Calculated properties

| crystal | space group | system | method | result | expt. |
|---|---|---|---|---|---|
| NiPd2 | Pnma | double counting: fixed, bands: pbesol, kelvin: 600 | PBEsol+DMFT at 600 K with a fixed double counting | magnetic ions' share of the states at the poorer edge of the gap by DMFT, taken as 0 if there is no gap or a wide band sets it 0.00 % | - |
| La₈Ir₅Pt intermetallic | I-4 | - | DFT-r2SCAN | volume 26.2 Å³/atom | - |
| Mg₃RhCu intermetallic | Cmcm | - | DFT-r2SCAN | wavelength (dip in reflectance) 550 nm; reflectance (dip in reflectance) 53 % | - |
| Ti₄CrLaBa₄O₁₅ | Cmmm | - | r2SCAN+U | quadrupole coupling size (Cr) 5.18 MHz; highest NQR line (Cr) 2.91 MHz | - |
| Hf3Ti2Al3 | P63/mcm | - | DFT-r2SCAN | states at the Fermi level 0.86 per eV per atom | - |
| Ta5W4Au | P4/mmm | - | DFT-r2SCAN | interband ε2 (0.5 eV) 85; interband ε2 (0.75 eV) 61; interband ε2 (1 eV) 48; interband ε2 (1.25 eV) 44; interband ε2 (1.5 eV) 26; interband ε2 (2 eV) 22 | - |
| TiCaTeO₆ | P-31c | - | DFT-HSE06 | calculated least direct gap 4.50 eV; calculated band gap with spin-orbit coupling 4.42 eV; calculated least direct gap with spin-orbit coupling 4.49 eV | - |
| MgPdIn intermetallic | Pnma | - | DFT-r2SCAN | mean Bader basin volume (Mg) 6.4 Å³; mean Bader basin volume (Pd) 26.4 Å³; mean Bader basin volume (In) 23.0 Å³ | - |
| CaO (quicklime) | P6₃/mmc | - | DFT (LDA) | lowest optical phonon at the zone centre (negative if imaginary) 194.2 cm⁻¹; mean electronic relative permittivity 3.955; long-wavelength refractive index (mean over directions) 1.989; birefringence (extraordinary less ordinary index) 0.057 | CaO (Fm-3m): refractive index = 1.837 (single crystal, at 589 nm, 298 K); CaO (rocksalt, Fm-3m): electronic permittivity = 3.33 |
| cubic cerium sesquioxide | - | - | r2SCAN+U | elastic constant (C11) 171 GPa; elastic constant (C12) 97.0 GPa; elastic constant (C44) 51.0 GPa | - |
| PdO₂F | C222₁ | - | DFT-PBEsol | density of states within about 0.2 eV of the Fermi level 0.484 states/eV per atom | - |
| NaBa2Ni3O6 | C2/m | - | r2SCAN+U | volume 13.9 Å³/atom | NaBa2Ni3O6 (Fmmm): volume = 13.98 Å³/atom (diffraction) |